formula, system, method, calculated band gap [eV], expt.
α-alane (aluminum trihydride), +0.75% (0001) biaxial strain, HSE06@PBE, 3.61, "unstrained AlH3 (R-3c): optical gap 3.72 eV (powder, UV-vis diffuse reflectance absorption edge)"